The atomic electron affinity of the osmium atom is 104 kJ/mol.

What is the atomic electron affinity of cadmium? It is zero or negative, since the atom doesn't bind an extra electron.

The atomic electron affinity of hafnium is 17 kJ/mol.

The element bromine has an atomic electron affinity of 325 kJ/mol.

Lutetium has an atomic electron affinity of 23 kJ/mol.

The atomic electron affinity of radon is not positive, as its atom forms no stable anion.